{"formula": "AgRhO2", "sg": "P63/mmc", "xc": "DFT (r2SCAN)", "E_hull [meV/atom]": 0.0, "crystal binding energy relative to isolated atoms [eV atom⁻¹]": 4.22, "crystal density [g/cc]": 7.91}
{"formula": "anorpiment (As2S3)", "sg": "P-1", "case": "at 2 GPa", "observed": "As2S3 (amorphous) at ambient pressure: refractive index = 2.4 (fiber glass)", "xc": "r2SCAN+D3(BJ)", "onset of the high-absorption region (α ≥ 10/μm) [eV]": 2.637, "optical reflectivity at a wavelength of 589 nm [%]": 28.39, "refractive index at 589 nm": 3.281, "imaginary refractive index (589 nm)": 0.026, "refractive index at 193 nm": 1.925, "imaginary refractive index (193 nm)": 2.088}
{"formula": "FeZn6", "sg": "Fm-3m, cubic", "xc": "MACE-MPA-0 (machine-learned potential)", "bulk modulus B [GPa]": 90}
{"formula": "C10H12N2", "sg": "Cc, monoclinic", "case": "2 GPa", "observed": "C10H12N2 (Cc) at ambient pressure: volume = 8.86 Å³/atom (100 K, diffraction)", "xc": "r2SCAN+D3(BJ)", "cell volume per atom [Å³/atom]": 7.8}
{"formula": "SrTeO4 (strontium tellurate)", "sg": "Pbcn, orthorhombic", "xc": "G0W0 with the Bethe-Salpeter equation (from r2SCAN)", "computed optical gap E_opt from G_0W_0 plus the Bethe-Salpeter equation [eV]": 4.47, "lowest direct exciton energy (G0W0+BSE) [eV]": 4.48, "lowest singlet exciton binding energy based on G0W0 quasiparticle energies [eV]": 0.93}
{"formula": "Bi2PdO4", "sg": "P4/ncc, tetragonal", "xc": "DFT (r2SCAN)", "r2SCAN high-frequency relative permittivity": 6.57}
{"formula": "Ta4CrRu3", "sg": "P4/mmm, tetragonal", "xc": "DFT (r2SCAN)", "lightness in the CIE L*a*b* color space": 79, "a*": 0.00, "CIELAB yellow-blue coordinate b*": 0.00, "chroma C*": 0.00}
{"formula": "SrCuTeF", "sg": "P4/nmm, tetragonal", "case": "(1 0 1) surface plane, terminated by Sr over CuF", "xc": "DFT (r2SCAN)", "surface energy σ [J m⁻²]": 0.50}
{"formula": "Cs (cesium)", "sg": "I41/amd, tetragonal", "observed": "Cs (Im-3m): cohesive energy = 76.5 kJ/mol (enthalpy of atomisation); Cs (phase not stated): density = 1.9 g/cm³ (solid phase)", "xc": "DFT (r2SCAN)", "crystal binding energy relative to isolated atoms [eV atom⁻¹]": 0.63, "crystal density [g/cc]": 1.75}
{"formula": "Cd4Hg2Se2TeS3", "sg": "C2", "case": "at 2 GPa", "xc": "r2SCAN+rVV10", "computed smallest direct gap [eV]": 0.652}
{"formula": "FePd13", "sg": "C2/m, monoclinic", "xc": "DFT (r2SCAN)", "plasma energy ħω_p [eV]": 3.15, "root mean square (RMS) electron velocity on the Fermi surface [×10⁵ m/s]": 2.43, "ρλ [×10⁻¹⁶ Ω m²]": 15.9, "ωp,min [eV]": 2.86, "maximum Drude plasma frequency [eV]": 3.51, "ρλ along the most favorable axis [×10⁻¹⁶ Ω m²]": 13.3}
{"formula": "K3PrEr2Se6", "sg": "C2/m, monoclinic", "xc": "r2SCAN+rVV10", "remark": "4f levels left out", "computed band gap [eV]": 2.22}
{"formula": "Y5RhPt2", "sg": "Pbam, orthorhombic", "xc": "DFT (r2SCAN)", "cell volume per atom [Å³/atom]": 24.6}
{"formula": "EuBr2 (europium(II) bromide)", "sg": "P-3m1, trigonal", "observed": "EuBr2 (P4/n): density = 5.44 g/cm³", "xc": "r2SCAN+rVV10", "E_hull [meV/atom]": 64, "crystal binding energy relative to isolated atoms [eV atom⁻¹]": 4.05, "crystal density [g/cc]": 4.89}
{"formula": "BaSc2Te4O12", "sg": "P-1, triclinic", "case": "under uniaxial strain of -3.6% in the [100] direction", "xc": "DFT-PBEsol", "computed band gap [eV]": 3.30}
{"formula": "Hf2Ni2P3", "sg": "C2/m, monoclinic", "xc": "DFT (r2SCAN)", "interband imaginary permittivity ε″ at 0.5 eV": 55, "interband imaginary permittivity ε″ at 0.75 eV": 43, "interband imaginary permittivity ε″ at 1 eV": 33, "interband imaginary permittivity ε″ at 1.25 eV": 29, "interband imaginary permittivity ε″ at 1.5 eV": 24, "interband imaginary permittivity ε″ at 2 eV": 16}
{"formula": "HgAs2", "sg": "P-3m1, trigonal", "xc": "HSE06 + spin-orbit coupling", "S (undoped, 300 K) [μV K⁻¹]": -71, "S (undoped, 600 K) [μV K⁻¹]": -70, "S (undoped, 900 K) [μV K⁻¹]": -76}
{"formula": "ZnPdCl6", "sg": "P-31c", "xc": "r2SCAN+rVV10", "hole effective mass in the ab plane [m_e]": 4.9, "hole effective mass along [001] [m_e]": 4.0}
{"formula": "CoNi3Si4", "sg": "P21/m, monoclinic", "case": "(1 0 0) surface plane, terminated by Si over CoNi and, on the other side, terminated by Si over 2 Ni", "xc": "DFT (r2SCAN)", "average surface energy [J m⁻²]": 2.63, "average isotropic surface stress (positive = tensile) [N/m]": 2.1}
{"formula": "cubic BeS(110)/cubic BAs(110)", "xc": "r2SCAN+rVV10", "reversible work per unit area to separate the interface into two free surfaces [J m⁻²]": 2.14, "shortest interatomic distance across the interface [Å]": 1.97, "interface dipole [eV]": -0.95}
{"formula": "Ta2IrNi8", "sg": "C2/m, monoclinic", "xc": "BLYP", "near-Fermi-level density of states (DOS, window half-width ≈ 0.4 eV) [states/eV per atom]": 0.998}
{"formula": "Ni3Ga2Ge", "sg": "C2/m, monoclinic", "xc": "DFT (r2SCAN)", "cell volume per atom [Å³/atom]": 13.4}
{"formula": "FeSi2 (iron disilicide)", "sg": "P4/mmm, tetragonal", "xc": "DFT (r2SCAN)", "percent a-axis strain at 1% volumetric strain": 0.39, "percentage change in lattice constant c for a volume change of 1%": 0.21}
{"formula": "GaS (gallium(II) sulfide)", "sg": "R-3m, rhombohedral", "case": "p-type carriers", "xc": "r2SCAN + spin-orbit coupling", "thermopower at 600 K for a doping level of 1e+18 cm⁻³ [μV K⁻¹]": 576, "thermopower at 600 K for a doping level of 1e+19 cm⁻³ [μV K⁻¹]": 378, "thermopower at 600 K for a doping level of 1e+20 cm⁻³ [μV K⁻¹]": 188, "thermopower at 600 K for a doping level of 1e+21 cm⁻³ [μV K⁻¹]": 52}
{"formula": "Gd2FeIrB4", "sg": "P21/m, monoclinic", "xc": "r2SCAN+rVV10", "bulk modulus B [GPa]": 172}
{"formula": "SrTc2F11", "sg": "I4/mcm, tetragonal", "xc": "DFT (r2SCAN)", "computed band gap [eV]": 0.13}
{"formula": "BaCr2O4", "sg": "Pmmn, orthorhombic", "xc": "r2SCAN+U", "remark": "without scattering by spins", "κL along a at 600 K (BTE, r2SCAN+U) [W/m-K]": 9.06, "r2SCAN+U phonon thermal conductivity in the b direction at 600 K from the Boltzmann transport equation [W/m-K]": 3.66, "phonon thermal conductivity in the c direction at 600 K from the BTE with r2SCAN+U force constants [W/m-K]": 9.67, "lattice thermal conductivity along the most conductive direction at 600 K (BTE, r2SCAN+U) [W/m-K]": 9.67, "r2SCAN+U BTE mean phonon thermal conductivity at 600 K neglecting phonon-isotope scattering [W/m-K]": 7.58}
{"formula": "SrCa2IrO6", "sg": "P21/c", "xc": "DFT (r2SCAN)", "shear elastic modulus [GPa]": 54.4, "E [GPa]": 140, "transverse contraction ratio": 0.29, "crystal density [g/cc]": 5.55, "bulk modulus B [GPa]": 107, "universal elastic anisotropy index": 0.22}
{"formula": "Pa2Ni2In", "sg": "P4/mbm, tetragonal", "xc": "r2SCAN, from the Fermi surface", "mean plasma energy ħω_p [eV]": 2.70}
{"formula": "Ag4Zn2In", "sg": "P1, triclinic", "xc": "DFT (r2SCAN)", "Ag–Zn nearest-neighbor distance [Å]": 2.74, "nearest-neighbour spacing d(Ag–Ag) [Å]": 2.82, "Ag–In nearest-neighbor distance [Å]": 2.86}
{"formula": "CsCuZrTe2S", "sg": "Cmcm", "xc": "r2SCAN+rVV10", "Cu–S nearest-neighbor distance [Å]": 2.33, "Cu–Te nearest-neighbor distance [Å]": 2.57, "Zr–S nearest-neighbor distance [Å]": 2.67, "Cs–Te nearest-neighbor distance [Å]": 3.57}
{"formula": "YCoF6", "sg": "R-3, rhombohedral", "xc": "MACE-MPA-0 (machine-learned potential)", "softest optical mode frequency at q = 0 (negative if unstable) [cm^-1]": 48.27}